First-principles data

compound & space group & theory & result & experiment \\
\hline
alpha-Sr & - & DFT-PBEsol & directionally averaged linear coefficient of thermal expansion (CTE) at 300 K 20.92 ppm/K; Grüneisen parameter at 300 K 0.953; C$_{p}$ at 300 K 26.02 J/(mol K); third-law entropy at 298.15 K 54.10 J/(mol K) & linear thermal expansion coefficient = 22.5 10⁻⁶/K (fcc, 293 K), Grüneisen parameter = 1, heat capacity = 26.4 J/(mol K) (α, 300 K), standard entropy = 55 J/(mol K) (298.15 K, evaluated compilation) \\
galena (PbS) & Fm-3m & DFT-PBEsol & directionally averaged linear coefficient of thermal expansion (CTE) at 300 K 18.43 ppm/K; Grüneisen parameter at 300 K 2.137; C$_{p}$ at 300 K 50.00 J/(mol K); third-law entropy at 298.15 K 88.46 J/(mol K) & linear thermal expansion coefficient = 20.3 10⁻⁶/K (300 K), Grüneisen parameter = 1.94 (derived from expansion, compressibility and heat capacity), heat capacity = 49.4 J/(mol K), standard entropy = 91 J/(mol K) (cubic) \\
rock-salt SrTe & Fm-3m, cubic & PET-OMAD-S (machine-learned potential) & directionally averaged linear coefficient of thermal expansion (CTE) at 300 K 14.29 ppm/K; Grüneisen parameter at 300 K 1.254; C$_{p}$ at 300 K 49.74 J/(mol K); third-law entropy at 298.15 K 92.24 J/(mol K) & - \\
rock-salt ZnO & Fm-3m, cubic & DFT-PBE & directionally averaged linear coefficient of thermal expansion (CTE) at 300 K 16.44 ppm/K; Grüneisen parameter at 300 K 2.316; C$_{p}$ at 300 K 45.20 J/(mol K); third-law entropy at 298.15 K 50.82 J/(mol K) & ZnO (Fm-3m): linear thermal expansion coefficient = 15.9 10⁻⁶/K (nanostructure, 298 K, X-ray powder diffraction); ZnO (P63mc): Grüneisen parameter = 0.81, standard entropy = 10.4 cal/(mol K) (298 K, heat capacity integration); ZnO (wurtzite, P63mc): heat capacity = 40.2 J/(mol K) (298 K) \\
ZnCdTe2 & P-4m2 & PET-OMAD-S (machine-learned potential) & directionally averaged linear coefficient of thermal expansion (CTE) at 300 K 7.711 ppm/K; Grüneisen parameter at 300 K 0.770; C$_{p}$ at 300 K 97.32 J/(mol K); third-law entropy at 298.15 K 175.48 J/(mol K) & - \\
B2 BePd & Pm-3m & DFT (LDA) & directionally averaged linear coefficient of thermal expansion (CTE) at 300 K 10.35 ppm/K; Grüneisen parameter at 300 K 1.944; C$_{p}$ at 300 K 43.40 J/(mol K); third-law entropy at 298.15 K 47.30 J/(mol K) & - \\
halite (NaCl) & - & DFT-PBEsol & directionally averaged linear coefficient of thermal expansion (CTE) at 300 K 37.41 ppm/K; Grüneisen parameter at 300 K 1.642; C$_{p}$ at 300 K 50.42 J/(mol K); third-law entropy at 298.15 K 71.58 J/(mol K) & linear thermal expansion coefficient = 40 10⁻⁶/K (300 K), Grüneisen parameter = 1.55 (at normal volume (V/V0 = 1)), heat capacity = 11.88 cal/(mol K) (298 K), standard entropy = 72.5 J/(mol K) (halite, 298 K) \\
fluorite-type CoSi$_{2}$ & Fm-3m, cubic & DFT-PBEsol & directionally averaged linear coefficient of thermal expansion (CTE) at 300 K 8.063 ppm/K; Grüneisen parameter at 300 K 1.675; C$_{p}$ at 300 K 64.62 J/(mol K); third-law entropy at 298.15 K 60.75 J/(mol K) & linear thermal expansion coefficient = 10.04 10⁻⁶/K, heat capacity = 65.47 J/(mol K) (298.15 K), standard entropy = 15.3 cal/(mol K) (CaF2 type, 298 K) \\
hcp Li & - & DFT-PBEsol & directionally averaged linear coefficient of thermal expansion (CTE) at 300 K 34.25 ppm/K; in-plane (⊥ c) coefficient of linear thermal expansion at 300 K 31.16 ppm/K; linear thermal expansivity along c at 300 K 40.45 ppm/K; Grüneisen parameter at 300 K 0.748; C$_{p}$ at 300 K 23.40 J/(mol K); third-law entropy at 298.15 K 26.73 J/(mol K) & Li (Im-3m): linear thermal expansion coefficient = 46 10⁻⁶/K (298 K, CRC Handbook value), linear thermal expansion coefficient = 47.1 10⁻⁶/K (300 K), Grüneisen parameter = 0.81, standard entropy = 28 J/(mol K) (298.2 K, heat capacity integration); Li (bcc, Im-3m): linear thermal expansion coefficient = 46 10⁻⁶/K (300 K), heat capacity = 5.66 cal/(mol K) (293 K) \\
rock-salt BaO & Fm-3m, cubic & DFT-PBEsol & directionally averaged linear coefficient of thermal expansion (CTE) at 300 K 15.18 ppm/K; Grüneisen parameter at 300 K 1.886; C$_{p}$ at 300 K 48.28 J/(mol K); third-law entropy at 298.15 K 73.30 J/(mol K) & linear thermal expansion coefficient = 12.8 10⁻⁶/K, Grüneisen parameter = 1.555 (rock salt, 280 K), heat capacity = 47.78 J/(mol K), standard entropy = 70.2 J/(mol K) (298 K) \\
rock-salt HfN & Fm-3m, cubic & DFT-PBEsol & directionally averaged linear coefficient of thermal expansion (CTE) at 300 K 6.098 ppm/K; Grüneisen parameter at 300 K 1.845; C$_{p}$ at 300 K 40.08 J/(mol K); third-law entropy at 298.15 K 44.22 J/(mol K) & linear thermal expansion coefficient = 6.9 10⁻⁶/K (cubic B1, 273 to 1273 K), heat capacity = 39.4 J/(mol K) (298.15 K), standard entropy = 45.66 J/(mol K) (298 K) \\
CrW$_{3}$ & Fm-3m, cubic & DFT-PBEsol & directionally averaged linear coefficient of thermal expansion (CTE) at 300 K 4.978 ppm/K; Grüneisen parameter at 300 K 1.723; C$_{p}$ at 300 K 95.48 J/(mol K); third-law entropy at 298.15 K 122.28 J/(mol K) & - \\
L12 Pd3Au & Pm-3m & PET-OMAD-S (machine-learned potential) & directionally averaged linear coefficient of thermal expansion (CTE) at 300 K 11.31 ppm/K; Grüneisen parameter at 300 K 2.231; C$_{p}$ at 300 K 98.08 J/(mol K); third-law entropy at 298.15 K 149.56 J/(mol K) & - \\
zinc-blende CdS & F-43m & PET-OMAD-S (machine-learned potential) & directionally averaged linear coefficient of thermal expansion (CTE) at 300 K 3.528 ppm/K; Grüneisen parameter at 300 K 0.410; C$_{p}$ at 300 K 46.42 J/(mol K); third-law entropy at 298.15 K 72.90 J/(mol K) & CdS (P63mc): Grüneisen parameter = 0.61 (298 K), heat capacity = 47.38 J/(mol K) (300 K, handbook value), standard entropy = 72.2 J/(mol K) (298.15 K, evaluated table of thermochemical data); CdS (hexagonal, P63mc): linear thermal expansion coefficient = 4 10⁻⁶/K (300 K) \\
Al & Fm-3m & DFT-PBEsol & directionally averaged linear coefficient of thermal expansion (CTE) at 300 K 19.02 ppm/K; Grüneisen parameter at 300 K 2.008; C$_{p}$ at 300 K 23.77 J/(mol K); third-law entropy at 298.15 K 26.74 J/(mol K) & linear thermal expansion coefficient = 24 10⁻⁶/K (fibre), Grüneisen parameter = 2.1 (close-packed), heat capacity = 24.4 J/(mol K) (near room temperature), standard entropy = 28.3 J/(mol K) (298.15 K) \\
Cd$_{2}$SeS & Cm, monoclinic & DFT-PBEsol & directionally averaged linear coefficient of thermal expansion (CTE) at 300 K 2.965 ppm/K; Grüneisen parameter at 300 K 0.339; C$_{p}$ at 300 K 94.60 J/(mol K); third-law entropy at 298.15 K 159.96 J/(mol K) & - \\